First-principles data

formula	symmetry	case	measured	functional	remark	result
orthorhombic AlOCl	Pmmn, No. 59	-	formation enthalpy -794.8 kJ/mol (powder, 298 K, solution calorimetry)	r2SCAN+D4	-	E_f -2.7 eV atom⁻¹
cubic HgTe	F-43m, No. 216	at 2 GPa	HgTe (zincblende, F-43m) at ambient pressure: band gap 0.0 eV (298 K, zero-gap, direct)	HSE	-	computed band gap 0.0 eV
wurtzite ZnO	P63mc	+1.6% biaxial strain in the (0001) plane	unstrained ZnO (P63mc): volume 11.90 Å³/atom (298 K, diffraction)	WC	-	mean atomic volume 12 Å³/atom
tetragonal BaO2	I4/mmm	+2.4% biaxial strain in the (001) plane	-	PBE0@PBE	-	computed band gap 4.6 eV
tetragonal Zr2CuSb3	P-4m2, No. 115	-	-	r2SCAN+rVV10	-	magnetic moment 0.0 μB/atom
trigonal GeBrCl	P3m1, No. 156	-	-	r2SCAN+D4	-	mean atomic volume 28 Å³/atom
monoclinic AsNS2F6	C2/m, No. 12	-	-	optB86b-vdW	-	computed band gap 2.4 eV
rhombohedral La4Hf3O12	R-3, No. 148	-	-	r²SCAN	-	high-frequency dielectric constant 4.66; min. optical phonon freq. (Γ point) 75 cm-1; ω_max(Γ) with LO–TO splitting 761 cm-1; average frequency ω_avg of the polar lattice vibrations 127 cm-1
monoclinic LiCoFeO3	C2/c, No. 15	-	-	r2SCAN+U	-	E_f -1.7 eV atom⁻¹
hexagonal MgCd5	P-62m, No. 189	-	-	GGA-PBEsol	-	mean atomic volume 21 Å³/atom
1T-ZrTe2	P-3m1	-	density 6.38 g/cm³, cohesive energy 4.58 eV per atom (heats of formation)	GGA-PBE	-	D_calc 5.96 g/cm³; atomisation energy per atom 4.57 eV atom⁻¹; DOS at E_F 0.29 per eV per atom
orthorhombic K3BAs2	Immm, No. 71	-	K3BAs2 (monoclinic, C2/c): density 2.464 g/cm³ (calculated from X-ray cell)	r²SCAN	-	D_calc 2.42 g/cm³; energy above the convex hull of competing phases 16 meV per atom; atomisation energy per atom 2.90 eV atom⁻¹
cubic HfMo2	Fd-3m, No. 227	-	a = 7.55 Å (diffraction); HfMo2 (phase not stated): density 11.5 g/cm³ (approximate)	GGA-PBEsol	-	D_calc 11.70 g/cm³; ⟨d_NN⟩ 2.802 Å; lattice parameter a 7.493 Å; mean bond length between the Mo site and its 6 nearest neighbours 2.649 Å
LiBePO4	I-4	-	-	DD-RSH-CAM	-	computed band gap 11.5 eV
monoclinic ScCu2InO4	C2/m, No. 12	+3% biaxial strain in the (010) plane, other dimensions held	-	r²SCAN	-	⟨d_NN⟩ 1.956 Å; minimum first-shell distance around In 2.208 Å; longest In bond length in the first coordination shell 2.267 Å
tetragonal TiNi2Al5	P4/mmm, No. 123	-	-	r²SCAN	-	D_calc 4.54 g/cm³; energy above the convex hull of competing phases 57 meV per atom; atomisation energy per atom 4.51 eV atom⁻¹; DOS at E_F 0.54 per eV per atom
hcp Zr	-	at 2 GPa	-	PET-OMAD-S (machine-learned potential)	-	lowest optical-branch frequency at the BZ center (negative for an imaginary mode) 62.78 cm-1
TlAg3Te2	P-6	-	-	GGA-PBE	-	D_calc 8.15 g/cm³; energy above the convex hull of competing phases 42 meV per atom; atomisation energy per atom 2.51 eV atom⁻¹; DOS at E_F 0.43 per eV per atom
FePS4	P-42m	-	-	r2SCAN+rVV10	-	D_calc 2.73 g/cm³; energy above the convex hull of competing phases 115 meV per atom; atomisation energy per atom 3.74 eV atom⁻¹
tetragonal ordered Rb0.5K0.5F3	I422, No. 97	-	-	r2SCAN+rVV10	-	E_f -1.6 eV atom⁻¹
trigonal Mn7Cl12	P-3m1, No. 164	-	-	r2SCAN+U+rVV10	the magnetic order is undecided	maximum local magnetic moment 4.49 μ_B; μ_0M 0.41 T
hexagonal TiGa2	P6/mmm, No. 191	-	-	PET-OMat-S (machine-learned potential)	-	lowest optical-branch frequency at the BZ center (negative for an imaginary mode) 64.86 cm-1
orthorhombic LiBC2O6	C2221, No. 20	-	-	r²SCAN	-	mean atomic volume 11 Å³/atom
tetragonal Cs2YbCl4(1 1 6) surface	I4/mmm, No. 139	-	-	r2SCAN+rVV10	perhaps lowered by a distortion	surface formation energy 0.4 J/m^2